First-principles data

Task: estimate the r2SCAN with HSE06 band edges result for a Sr_Bi center in SrBi₆O₄(PO₄)₄ in P1̄ (2i site at (0.44, 0.79, 0.08)) (remark: further charges may be stable).
Answer: transition level above valence band (0/-1) 0.84 eV and transition level below conduction band (0/-1) 4.09 eV

Task: estimate the r²SCAN result for a Liᵢ center in amorphous SiN₁.₃₃₃ (averaged over sites, EF = E_VBM, μ_Li from bcc Li) (remark: the same calculation in HSE06 failed its lab check in oxides; a learned potential made the glass).
Answer: formation energy (charge +1) -2.57 eV and formation energy (charge 0) -0.37 eV

Task: estimate the r²SCAN result for Sr₂La₃Si₇ in P6̄2m.
Answer: wavelength (dip in reflectance) 420 nm and reflectance (dip in reflectance) 38 %

Q: What does PET-MAD-S 1.6+D3(BJ) (machine-learned potential) give for InRhF₆ in C2/m (remark: without LO-TO splitting)?
A: The highest zone-center phonon frequency is 624 cm⁻¹.

Experimentally, CrTaO4 (alloy, P42/mnm) has a bulk modulus of 181 GPa.
Task: estimate the r2SCAN+U result for chromium tantalate in Cmmm.
Answer: bulk modulus 237 GPa

Q: What does OFR2 give for hcp aluminum?
A: The density of states within about 0.2 eV of the Fermi level is 0.415 states/eV per atom and the mean Fermi velocity is 14.39 10⁵ m/s.

Q: What does PET-OMat-S (machine-learned potential) give for TaFeNi₂ in P4/mmm?
A: The formation energy is -0.25 eV per atom.

Q: What does PET-MAD-S 1.6 (machine-learned potential) give for Cu₂SnS₂Se in Imm2?
A: The shear modulus (Hill average) is 25.99 GPa, the Young's modulus (Hill average) is 69.09 GPa, the Poisson's ratio (Hill average) is 0.329, the longitudinal speed of sound in a polycrystal is 4.464 km/s, the transverse speed of sound in a polycrystal is 2.252 km/s and the elastic Debye temperature is 272.5 K.

Q: What does r2SCAN+rVV10 give for Sc3In3TiSe8 in R-3m?
A: The quadrupole coupling size (In) is 65.3 MHz, the highest NQR line (In) is 10.9 MHz, the field gradient Vzz (Ti) is -1.55 ×10²¹ V/m², the field gradient's asymmetry (Ti) is 0.00, the quadrupole coupling size (Ti) is 9.25 MHz and the highest NQR line (Ti) is 1.98 MHz.

Task: estimate the HSE06 + spin-orbit coupling result for CB electrons in Cu₄Al in P2₁3.
Answer: Seebeck coefficient at 900 K (doping 1e+18 per cm³) 3 μV/K, Seebeck coefficient at 900 K (doping 1e+19 per cm³) 3 μV/K, Seebeck coefficient at 900 K (doping 1e+20 per cm³) 3 μV/K and Seebeck coefficient at 900 K (doping 1e+21 per cm³) 3 μV/K

Experiment gives LiSrAlF6 (P-31c) a refractive index of 1.405 (single crystal, in the basal plane, lightly Cr-doped) and a refractive index of 1.4 (single crystal, along c, 298 K, Cr-doped).
Q: What does r2SCAN shifted to the HSE06 gap give for LiSAF in P3̄1c?
A: The refractive index at 589 nm (across c) is 1.39 and the refractive index at 589 nm (along c) is 1.40.

Q: What does r²SCAN give for ordered Mg₀.₅Cd₀.₅S in R3m?
A: The volume is 24.0 Å³ per atom.

Task: estimate the r²SCAN result for NiRh2B in Pnma.
Answer: site moments (Ni) 0.90 μB, site moments (Rh) 0.48 μB and site moments (B) -0.04 μB

Task: estimate the r²SCAN result for RbAgHfF₆ in P3̄1c.
Answer: nearest neighbours (Hf–F) 2.01 Å, nearest neighbours (Ag–F) 2.47 Å and nearest neighbours (Rb–F) 2.83 Å

Q: What does r²SCAN give for Sc₄Pd₃Au₂ in C2/m?
A: The calculated band gap with spin-orbit coupling is 0.00 eV.

Q: What does r²SCAN give for ordered Mg₀.₅Zn₀.₅WN₂ in P3̄m1?
A: The mean longitudinal polar phonon is 36 meV.

Q: What does r2SCAN+rVV10 give for Tl₄TiO₃S in P2₁/m?
A: The formation energy is -1.51 eV per atom.

Task: estimate the r2SCAN+U result for Co₈O₂(AsO₆)(AsO₄)₂ in C2/m.
Answer: mean Bader basin volume (Co) 9.0 Å³, mean Bader basin volume (As) 7.0 Å³ and mean Bader basin volume (O) 12.4 Å³

Task: estimate the r²SCAN result for TaNb₂Mo in F4̄3m.
Answer: mean Bader charge (Ta) 0.14 e, mean Bader charge (Nb) 0.28 e and mean Bader charge (Mo) -0.70 e

Q: What does r2SCAN+U give for InTiIrO₅ in P2₁2₁2₁?
A: The density is 8.37 g/cm³ and the energy above competing phases is 112 meV/atom.

Q: What does r2SCAN+U give for CaV₅O₇ in P2₁/c?
A: The nearest neighbours (V–O) is 1.90 Å and the nearest neighbours (Ca–O) is 2.30 Å.

Task: estimate the r2SCAN+rVV10 result for Na₃ScSb₂Te₆ in C2/m.
Answer: hole mass (at 3° from a) 0.15 m_e, hole mass (along b) 0.59 m_e and hole mass (at 3° from the normal to the ab plane) 1.1 m_e

Task: estimate the r2SCAN+rVV10 shifted to the HSE06 gap result for YBi₂S₄Cl in C2/m.
Answer: calculated onset above band gap 0.49 eV, onset of direct absorption at 10 per μm 3.39 eV, direct absorption at 589 nm 0.00 per μm and efficiency of an ideal solar cell 0.5 μm thick by direct absorption 4.9 %

Task: estimate the a dielectric-dependent hybrid + spin-orbit coupling result for Sr0.5Ca0.5HfO3/AgNbO3 on Sr0.5Ca0.5HfO3(001).
Answer: hole barrier from the first layer into the second -1.32 eV, calculated first layer's gap 6.49 eV and calculated second layer's gap 2.21 eV